Calculated properties

Compound & Symmetry & System & Method & Remark & Result & expt. \\
\hline
CsLaCl$_{4}$ & Pnma & - & r2SCAN+rVV10 & - & ΔH$_{f}$ -2.71 eV/atom & - \\
HfSnSi$_{2}$CGe$_{3}$ & Cm & - & PET-MAD-S 1.6 (machine-learned potential) & - & Hill shear modulus 40.42 GPa; modulus of elasticity (Hill average) 103.7 GPa; polycrystalline Poisson's ratio ν (Hill average) 0.283; longitudinal sound speed in the polycrystalline material 4.699 km s⁻¹; aggregate shear-wave velocity V$_{S}$ 2.586 km s⁻¹; Debye temperature (elastic) 316.0 K & - \\
cubic perovskite strontium metasilicate & - & - & AFQMC & - & mean atomic volume 9.8 Å^3/atom & SrSiO3 (C2/c): volume 14.87 Å³/atom (293 K, diffraction) \\
wurtsalt ZnZrN$_{2}$ & - & - & DFT (PBEsol) & - & ΔH$_{f}$ -1.02 eV/atom & - \\
Mg$_{14}$ZnAl & Amm2 & - & r2SCAN meta-GGA & - & bulk modulus B$_{0}$ 42 GPa & - \\
scheelite-type RbO$_{4}$I & - & (001) surface, slab thickness = 9.7 Å & HSE06 hybrid DFT & - & surface energy 0.13 J/m² & - \\
MgRhF6 & R-3 & - & HSE06 hybrid DFT & - & magnetic moment per atom 0.12 μB/atom & - \\
Ba4PdSI2 & P2/m & - & r2SCAN+rVV10 & - & electronic density of states at the Fermi level N(E$_{F}$) 0.51 per eV per atom & - \\
B$_{28}$Co$_{60}$Ni$_{12}$ glass & - & - & r2SCAN meta-GGA & a learned potential made the glass & constant-volume specific heat (harmonic approximation, 500 K) 0.512 J/g·K; constant-volume specific heat (harmonic approximation, 600 K) 0.522 J/g·K & - \\
BaWO$_{4}$(001) covered by BaTe$_{2}$(101) & - & - & r2SCAN+rVV10 & - & minimum atom–atom distance between film and substrate 2.69 angstrom & - \\
ScMg$_{2}$Cu$_{9}$ & R$\bar{3}$m & - & r2SCAN meta-GGA & - & width of the hyperbolic region 0.00 eV; average imaginary part of the interband relative permittivity (800–2500 nm) 42 & - \\
BaLaAuTeSe$_{2}$ & Cmcm & - & r2SCAN+SOC & - & intrinsic Seebeck coefficient at 900 K with DOS scattering 84 uV/K & - \\
Cd2Zn2SeTe3 & Fmm2 & - & Stillinger-Weber (force field) & without LO-TO splitting & maximum zone-center phonon frequency (no LO-TO splitting) 293 1/cm & - \\
Mg$_{2}$SeTe & P3m1 & - & PET-OMAD-S (machine-learned potential) & - & lowest q = 0 optical phonon frequency ν$_{opt}$ (minus sign if imaginary) 41.92 1/cm; direction-averaged lattice contribution to the thermal conductivity at room temperature 6.900 W/m·K; phonon thermal conductivity κ$_{ph}$ in the plane normal to c at room temperature 7.286 W/m·K; κ$_{ph}$ ∥ c at room temperature 6.127 W/m·K; directionally averaged lattice thermal conductivity at room temperature without isotope scattering 7.161 W/m·K & - \\
BaSrSbI & R3m & - & optB88-vdW & - & lowest q = 0 optical phonon frequency ν$_{opt}$ (minus sign if imaginary) 53.31 1/cm & - \\
Sc6O & P-31m & (2-1-11) surface, ending in 3 Sc over O & r2SCAN meta-GGA & - & workfunction 3.26 eV & - \\
ThRhSb & F-43m & holes & r2SCAN+SOC & The undoped crystal's own electrons and holes change the coefficient by 10 μV/K or more up to 10¹⁹ per cm³ at 900 K, and the second set's often at heavier doping and lower temperature too. Those values hang on the gap, and on giving electrons and holes the same relaxation time. HSE06 gives these bands a gap of 1.15 eV & maximum S²σ/τ at room temperature for abs(S) ≥ 100 μV/K 29 ×10¹⁰ W/(m K² s) & - \\
ZnInGaO$_{4}$ (indium gallium zinc oxide) & R3m & Na$_{\mathrm{i}}$ center & r2SCAN with HSE06 band edges & - & donor ionization energy (0/+) 0.03 eV & - \\
Pt$_{2}$Al$_{3}$ & P$\bar{3}$m1 & for T = 300 K & r2SCAN meta-GGA & - & median phonon mean free path for heat conduction 77 nm; median velocity of the phonons responsible for heat conduction 2.7 km s⁻¹; median lifetime of heat-carrying phonons 23 ps & - \\
RbNa2BO3 & Pmmn & Cr on Na's site, in the growth that favours it most & r2SCAN with HSE06 band edges & - & formation energy E$_{f}$ of the defect with charge +3 for a Fermi level at the top of the valence band -2.45 eV; formation energy E$_{f}$ of the defect with charge +2 for a Fermi level at the top of the valence band -2.83 eV; formation energy E$_{f}$ of the defect with charge +1 for a Fermi level at the top of the valence band -1.28 eV; formation energy E$_{f}$ of the defect with charge 0 for a Fermi level at the top of the valence band 2.55 eV; formation energy E$_{f}$ of the defect with charge -1 for a Fermi level at the top of the valence band 7.82 eV & - \\
Si→N substitution at the CoSi$_{2}$/Si(111) interface (type A) & - & areal density 1.95 × 10¹⁴ cm⁻² & r2SCAN meta-GGA & another sort of site lies lower; the contact is strongly strained; an idealized interface; this method failed its lab check & interfacial segregation energy (Si bulk reference) -1.03 eV; energy of segregation to the interface from within CoSi$_{2}$ -2.15 eV; dopant energy difference (CoSi$_{2}$ interior minus Si interior) 1.12 eV & - \\
Tl$_{2}$Cr$_{3}$S$_{6}$ & C2/m & - & r2SCAN meta-GGA & - & ρλ along the worst axis 99.3 ×10⁻¹⁶ Ω m²; current spin polarization 6 % & - \\
Sc$_{2}$Zn$_{3}$In$_{3}$ & Pm & - & r2SCAN meta-GGA & - & electronic density of states at the Fermi level N(E$_{F}$) 0.33 per eV per atom & - \\
NaBaNb$_{2}$O$_{6}$ & P4/mmm & - & DFT (PBEsol) & - & mean atomic volume 12.9 Å^3/atom & - \\
La2ThRe2N6 & I4/mmm & - & r2SCAN meta-GGA & - & plasma energy 4.65 eV; √⟨v_F²⟩ 7.01 ×10⁵ m/s; product of electrical resistivity ρ and carrier mean free path λ 16.3 ×10⁻¹⁶ Ω m²; lowest Drude plasma frequency 1.12 eV; maximum plasma frequency 5.64 eV; figure of merit ρλ along the optimal transport axis 11.1 ×10⁻¹⁶ Ω m² & - \\
Ba$_{2}$Au$_{4}$AlSi$_{3}$ & P$\bar{4}$m2 & - & r2SCAN meta-GGA & - & bulk modulus B$_{0}$ 81 GPa & - \\
Eu$_{2}$Pb & Pnma & - & r2SCAN meta-GGA & - & mean atomic volume 34.1 Å^3/atom & volume 35.52 Å³/atom (diffraction) \\
KSeO$_{4}$ & P$\bar{1}$ & uniaxial [100] strain of +0.75% & HSE06 hybrid DFT & - & calculated minimum direct band gap 5.703 eV; ΔE vs. the undeformed cell -0.001 meV per atom; uniaxial stress (tension positive) 0.110 GPa & - \\
Ni$_{5}$Al$_{3}$ & Cmmm & +1% isotropic strain within the (010) plane & DFT (PBEsol) & - & lowest q = 0 optical phonon frequency ν$_{opt}$ (minus sign if imaginary) 121.2 1/cm & - \\
SrGa$_{4}$S$_{7}$ & Pmn2$_{1}$ & for T = 600 K & r2SCAN meta-GGA & - & median phonon mean free path for heat conduction 9.3 nm; median velocity of the phonons responsible for heat conduction 1.7 km s⁻¹; median lifetime of heat-carrying phonons 4.3 ps & - \\
amorphous Ti88Bi12 oxide & - & - & r2SCAN+rVV10 & a learned potential made the glass; this method failed its lab check; its conductivities tend to be low & harmonic Allen-Feldman heat conductivity at room temperature 1.09 W/m·K; thermal diffusivity coefficient at room temperature 0.421 mm²/s & - \\
LaPd$_{2}$In & P6$_{3}$/mmc & - & r2SCAN meta-GGA & - & In 5s electron count per atom (filled states) 1.2; indium 5s band centre (filled states only, Fermi level at zero) -5.97 eV; In 5p electron count per atom (filled states) 2.0; indium 5p band centre (filled states only, Fermi level at zero) -2.59 eV & - \\